Simulation summary

r²SCAN+U predicts that Li2Cu3(SeO3)2(SeO4)2 [C2/c] has an atomic volume of 12.8 Å³/atom.
DFT-r2SCAN gives Cu3NbSSe3 [R3m] an atomic volume of 22.2 Å³/atom.
DFT-PBEsol gives the Sc-Cu-Cd compound ScCu4Cd [F-43m] ((110) in-plane biaxial strain of +2.4%) an atomic volume of 14.4 Å³/atom.
DFT-r2SCAN predicts that Ag3O4Sb [P4122] has an atomic volume of 13.9 Å³/atom.
DFT-r2SCAN gives HPPd2Pu [Cmcm] an atomic volume of 15.1 Å³/atom.
vdW-DF3-opt1 gives K2HSBr [P21/m] an atomic volume of 26.5 Å³/atom.
r²SCAN+U+rVV10 gives KTlCoCl4 [P21/m] an atomic volume of 27.7 Å³/atom.
DFT-r2SCAN gives the Ir-Zn-Sn compound Ir2ZnSn [I4/mmm] an atomic volume of 15.3 Å³/atom.
DFT-HSE06 predicts that pyrochlore-type lanthanum zirconate ((001) in-plane biaxial strain of -1%) has an atomic volume of 14.1 Å³/atom. Experiment gives unstrained La2Zr2O7 (Fd-3m) a volume of 14.26 Å³/atom (diffraction).
r²SCAN+rVV10 predicts that In2SeS2 [P-3m1] has an atomic volume of 23.6 Å³/atom.
MACE-MPA-0 (machine-learned potential) gives Cd3MgS3Se [Amm2] an atomic volume of 26.5 Å³/atom.
HSE06+D3 predicts that ClGaSe [P3m1] has an atomic volume of 25.3 Å³/atom.